{"formula": "Hf2CBi", "sg": "P63/mmc", "xc": "DFT-r2SCAN", "electron-phonon resistivity at 300 K [μΩ·cm]": 18.6}
{"formula": "tin zinc zirconium indium oxide glass (Sn₀.₅₄Zn₀.₃₁Zr₀.₀₈In₀.₀₇O₁.₆₅₅)", "xc": "r2SCAN+rVV10", "remark": "a learned potential made the glass", "mass density [g/cm³]": 6.27}
{"formula": "Mg₂Sc₃Pd₄(101̄0) surface", "sg": "P3̄m1, No. 164", "case": "7.9 Å film", "xc": "HISS", "near-Fermi-level density of states (DOS, window half-width ≈ 0.2 eV) [states/eV per atom]": 0.507}
{"formula": "lanthanum aluminum zirconium hafnium oxide glass (La₀.₇₄Al₀.₁₅Zr₀.₀₆Hf₀.₀₅O₁.₅₅₅)", "xc": "r2SCAN+rVV10", "remark": "a learned potential made the glass", "mass density [g/cm³]": 6.05}
{"formula": "KGaSb", "sg": "Pmmn", "xc": "r2SCAN+rVV10", "L* value": 72, "color coordinate a*": -2, "CIELAB yellow-blue coordinate b*": -1, "CIELAB chroma C*": 2}
{"formula": "La₂Ir₂Cu", "sg": "Immm, No. 71", "xc": "DFT-r2SCAN", "plasma frequency [eV]": 4.1, "r.m.s. band velocity at the Fermi level [×10⁶ m/s]": 0.49, "ħω_ln [meV]": 7.4, "Allen–Dynes root-mean-square phonon frequency ω2 [meV]": 9.4, "EPC constant λ × second moment of the phonon energy ⟨ω²⟩ [meV²]": 57, "phonon energy at 50% of the integrated e-ph coupling strength λ [meV]": 7.5}
{"formula": "AgVF₆", "sg": "R3̄, No. 148", "xc": "DFT-r2SCAN", "DOS effective mass md* of the conduction band [m_0]": 21, "effective density of states at the conduction band edge at 300 K [cm⁻³]": 2.5e+21, "spacing of the two lowest CBs [eV]": 0.01, "hole effective mass [m_0]": 3.7, "hole density-of-states effective mass [m_0]": 14, "effective density of states in the valence band at 300 K [cm⁻³]": 1.3e+21}
{"formula": "a-Sc₀.₇Si₀.₃O₁.₆₅ on Ge", "xc": "r2SCAN with hybrid band edges", "remark": "a learned potential made the glass; this method failed its lab check", "CBO (barrier for electrons) [eV]": 3.12, "VBO (barrier for holes) [eV]": 3.101}
{"formula": "C₁₀H₁₄GeN₆O₄", "sg": "C2/c, No. 15", "xc": "r2SCAN+rVV10", "O 2p orbital occupancy per atom": 4.6, "occupied O 2p band center relative to the valence band maximum [eV]": -4.28, "N 2p orbital occupancy per atom": 3.2, "occupied N 2p band center relative to the valence band maximum [eV]": -4.28, "H 1s orbital occupancy per atom": 0.6, "occupied H 1s band center relative to the valence band maximum [eV]": -4.72}
{"formula": "InAl3Sb4", "sg": "Pmn21", "xc": "HSE06+D3", "net magnetic moment μ [Bohr magnetons per atom]": 0.00}
{"formula": "Mg₂RhSi₃", "sg": "P6₃/mmc, No. 194", "xc": "DFT-r2SCAN", "E_f [eV atom⁻¹]": -0.30}
{"formula": "Ge2SeS", "sg": "P21/m", "xc": "r2SCAN+rVV10 shifted to the HSE06 gap", "calculated optical absorption onset relative to Eg [eV]": 0.19, "lowest photon energy with direct absorption coefficient α_dir ≥ 10 μm⁻¹ [eV]": 2.33, "direct absorption coefficient at 589 nm [per μm]": 5.2, "ideal solar cell efficiency η (thickness L = 0.5 μm, direct absorption) [%]": 24.9}
{"formula": "FeRh₄", "sg": "I4/m, No. 87", "xc": "SOGGA", "remark": "not the ground state", "net magnetic moment μ [Bohr magnetons per atom]": 0.60}
{"formula": "LuPS₄(100) surface", "sg": "P2₁/c, No. 14", "case": "S termination above S and S, from the bulk band edges", "xc": "r2SCAN+rVV10", "surface ionization potential [eV]": 6.67}
{"formula": "Pt₃Ni₂Au", "sg": "P4/mmm, No. 123", "case": "at 5 GPa", "xc": "DFT-PBEsol", "net magnetic moment μ [Bohr magnetons per atom]": 0.36}
{"formula": "arsenopyrite-type RhP₂", "case": "free holes", "xc": "HSE06 + spin-orbit coupling", "maximum PF/τ at 300 K [×10¹⁰ W/(m K² s)]": 17, "maximum PF/τ at 600 K [×10¹⁰ W/(m K² s)]": 52, "maximum PF/τ at 900 K [×10¹⁰ W/(m K² s)]": 88}
{"formula": "AgHg₃As₂Cl₃", "sg": "C2/c, No. 15", "xc": "r2SCAN+rVV10", "Ag 4d orbital occupancy per atom": 9.9, "occupied Ag 4d band center relative to the valence band maximum [eV]": -1.84, "Hg 5d orbital occupancy per atom": 9.9, "occupied Hg 5d band center relative to the valence band maximum [eV]": -6.13, "As 4s orbital occupancy per atom": 1.7, "occupied As 4s band center relative to the valence band maximum [eV]": -10.87}
{"formula": "Pt₂ZnSi₂", "sg": "C2/m, No. 12", "xc": "DFT-r2SCAN", "ε′(633 nm)": 12, "optical dielectric constant (imaginary part, 633 nm)": 20}
{"formula": "SrMgAl₂Ge₂", "sg": "P3̄m1, No. 164", "xc": "DFT-r2SCAN", "volume-specific absorption cross-section σ_abs/V of a small sphere in H₂O (400–700 nm) [μm²/μm³]": 11, "volume-specific absorption cross-section σ_abs/V of a small sphere in H₂O (700–1350 nm) [μm²/μm³]": 5.1}
{"formula": "ScCu₂Al₃", "sg": "P6/mmm, No. 191", "xc": "DFT-r2SCAN", "shear modulus μ [GPa]": 81.6, "E [GPa]": 197, "ν": 0.21, "ρ [g/cm³]": 4.50, "B [GPa]": 111, "AU": 0.03}
{"formula": "hexagonal ZnTiO₃", "case": "at 600 K", "xc": "DFT-r2SCAN", "ω at 50% κph accumulation [cm-1]": 75, "ω at 90% κph accumulation [cm-1]": 306}
{"formula": "MoAl3", "sg": "Immm", "observed": "MoAl3 (Cm): volume = 15.11 Å³/atom (diffraction)", "xc": "DFT-r2SCAN", "volume [Å^3/atom]": 15.0}
{"formula": "CaMg(AsO4)F", "sg": "C2/c", "case": "N on O's site, site 8f at 0.11 0.22 0.62, in the growth that favours it most", "xc": "r2SCAN with HSE06 band edges", "defect formation energy of the 0 charge state for EF at the valence band edge [eV]": 3.59, "defect formation energy of the -1 charge state for EF at the valence band edge [eV]": 6.51}
{"formula": "Fe₇Al", "sg": "I4/mmm, No. 139", "case": "V in dilute solid solution", "xc": "DFT-r2SCAN", "remark": "it replaces Al", "solution energy at the solubility limit [eV]": 0.02, "solute-induced volume change [Å³ per solute atom]": -1.1, "impurity moment μ_imp [μB]": -1.8}
{"formula": "ferroelastic K₁.₅Na₀.₅SeO₄", "xc": "r2SCAN shifted to the HSE06 gap", "refractive index in the long-wavelength limit": 1.60, "high-frequency dielectric constant ε∞": 2.57, "RI at 589 nm": 1.62, "birefringence in the long-wavelength limit": 0.015, "birefringence at 589 nm": 0.015, "Abbe number": 59}
{"formula": "K8Os3Nb5O24", "sg": "Pm-3m", "xc": "r2SCAN, by a search for non-collinear orders", "total magnetization from a noncollinear calculation [μB per formula unit]": 0.00}
{"formula": "HfZrTaSe₆", "sg": "R3, No. 146", "case": "2D sheet, 2 layers", "xc": "r2SCAN+D3(BJ)", "cleavage energy [J m⁻²]": 0.40}
{"formula": "Ti₃ZnC", "sg": "Pm3̄m, No. 221", "xc": "DFT-r2SCAN", "E_f [eV atom⁻¹]": -0.56}
{"formula": "Lu₃Ga₅O₁₂ garnet", "xc": "DFT-HSE06", "high-frequency dielectric constant ε∞": 3.68, "refractive index": 1.92, "refractive index anisotropy (Δn)": 0.000, "sub-bandgap reflectance": 0.099, "optical polarizability [Å³ per formula unit]": 25.4}
{"formula": "Y₂Rh₄Ga₃Ge", "sg": "P4̄m2, No. 115", "xc": "DFT-r2SCAN", "average QTAIM atomic volume of Y [Å³]": 15.6, "average QTAIM atomic volume of Rh [Å³]": 21.3, "average QTAIM atomic volume of Ga [Å³]": 14.6, "average QTAIM atomic volume of Ge [Å³]": 16.9}
{"formula": "C₁₈H₁₆O₄", "sg": "P1̄, No. 2", "xc": "r2SCAN+rVV10 shifted to the HSE06 gap", "refractive index n at 49° from [100] (λ = 589 nm)": 1.58, "refractive index n at 43° from [100] (λ = 589 nm)": 1.92, "n(589 nm) at 29° from c": 1.96}
{"formula": "La₄Co₃O₉", "sg": "Pnma, No. 62", "xc": "r2SCAN+U shifted to the HSE06 gap", "refractive index for 589 nm light polarised parallel to the a-axis": 2.15, "refractive index at 589 nm for light polarized along b": 2.19, "refractive index along the c axis at 589 nm": 2.19}